Calculated properties

DFT-r2SCAN run on MgNi3As2 (C2/m) finished: ε1 at 633 nm = -1.8, imaginary part of the dielectric function at 633 nm = 17
r2SCAN+rVV10 run on Br8In2NpSr (P2/m, monoclinic) finished: net magnetic moment μ = 0.0 μB per atom
DFT-r2SCAN run on La3Ag2Ga4 (C2/m) finished: absorption cross section per unit volume of a small sphere in water from 400 to 700 nm = 17 μm²/μm³, absorption cross section per unit volume of a small sphere in water from 700 to 1350 nm = 4.1 μm²/μm³
r2SCAN+D3(BJ) run on hexachlorobenzene (C6Cl6) finished: enthalpy of formation = -0.2 eV atom⁻¹ [experiment: formation enthalpy -127.6 kJ/mol (298 K, quoted from CRC Handbook)]
HSEsol run on brownmillerite dicalcium ferrite finished: stiffness matrix element C33 = 242 GPa, stiffness matrix element C44 = 73.2 GPa, stiffness matrix element C66 = 69.7 GPa
DFT-r2SCAN run on MgNbRh2 (I4/mmm) finished: absorption cross section per unit volume of a small sphere in water from 400 to 700 nm = 9.7 μm²/μm³, absorption cross section per unit volume of a small sphere in water from 700 to 1350 nm = 4.7 μm²/μm³
DFT-PBEsol run on Al2C3HfTi4 (R3m, rhombohedral), Sn_Al center (next to 6 Al, 3 Hf and 3 Ti), 1 in 8 finished: near-Fermi-level density of states (DOS, window half-width ≈ 0.4 eV) = 0.331 states/eV per atom
DFT-r2SCAN run on LaFe4Sn6 (I-42m) finished: μ_La = -0.06 μB, μ_Fe = 2.62 μB
DFT-HSE06 run on RbIn11(PF6)12 (P-3m1) finished: calculated bandgap energy = 5.8 eV
DFT-HSE06 run on HgMnSSe (Cm) finished: maximum local spin moment = 4.526 μB
AM05 run on Mo10Si6C (P-31m) (remark: doubtful: it includes the strain energy of another functional's geometry) finished: enthalpy of formation = -0.4 eV atom⁻¹
DFT-HSE06 run on B3CNi8 (P422, tetragonal) finished: enthalpy of formation = 0.0 eV atom⁻¹
DFT-r2SCAN run on Pd4Si3SnSr2 (P-4m2, tetragonal) finished: ρλ along the worst axis = 37.8 ×10⁻¹⁶ Ω m²
r2SCAN+U run on MgTaMoO6 (P42nm), at 300 K finished: cubic anharmonic force as a percentage of the harmonic force at classical thermal displacements = 14, four-phonon scattering as a percentage of all scattering of heat-carrying phonons = 18, tunnelling contribution as a percentage of thermal conductivity = 20
MS1 run on GaAlSTeSe (P1) (remark: doubtful: it includes the strain energy of another functional's geometry) finished: enthalpy of mixing ΔH_mix from the Cc end members GaAlSSe2 and GaAlSTe2 = 9.929 meV atom⁻¹
r2SCAN+rVV10 run on Ge3O4 (Pbam, orthorhombic), (010) face, 16.7 Å film finished: surface EA = 4.0 eV
r2SCAN with HSE06 band edges run on strontium titanate (P4mm, tetragonal), Vac_Ti center (remark: further charges may be stable; By its imaginary polar vibration the perfect crystal would distort at 0 K, and these numbers are for the undistorted form) finished: PL band width W(300 K) for electron capture by the +1 state = 0.79 eV
r2SCAN+SOC run on C4HfMo2Nb (Pmm2, orthorhombic) finished: near-Fermi-level density of states (DOS, window half-width ≈ 0.2 eV) = 0.434 states/eV per atom
DFT-r2SCAN run on CoIn2Sc3 (P4/mmm, tetragonal) finished: net magnetic moment μ = 0.1 μB per atom
LAK run on hexagonal diamond silicon (P6_3/mmc, hexagonal) finished: D_calc = 2.29 g/cm3, decomposition energy ΔEd (compound minus competing phases) = 17 meV atom⁻¹ [experiment: Si (phase not stated): density 2.33 g/cm³ (77 K)]
r2SCAN+rVV10 run on RaTe2 (C2/c, monoclinic) finished: electron effective mass along a = 0.072 mₑ, electron effective mass along [010] = 0.29 mₑ, me* (⊥ ab) = 5.0 mₑ
DFT-PBEsol run on Sr3Cr4O12 (Im-3m) (remark: the magnetic order is undecided) finished: net magnetic moment μ = 0.0 μB per atom
r2SCAN+rVV10 run on MnPS4 (C2/m, monoclinic), at 300 K finished: frequency at which the normalised accumulated lattice thermal conductivity reaches 50% = 92 1/cm, frequency at which the normalised accumulated lattice thermal conductivity reaches 90% = 207 1/cm
PET-OMat-S (machine-learned potential) run on Cd3Mg2Se2Te4Zn (C2, monoclinic) finished: enthalpy of formation = -0.7 eV atom⁻¹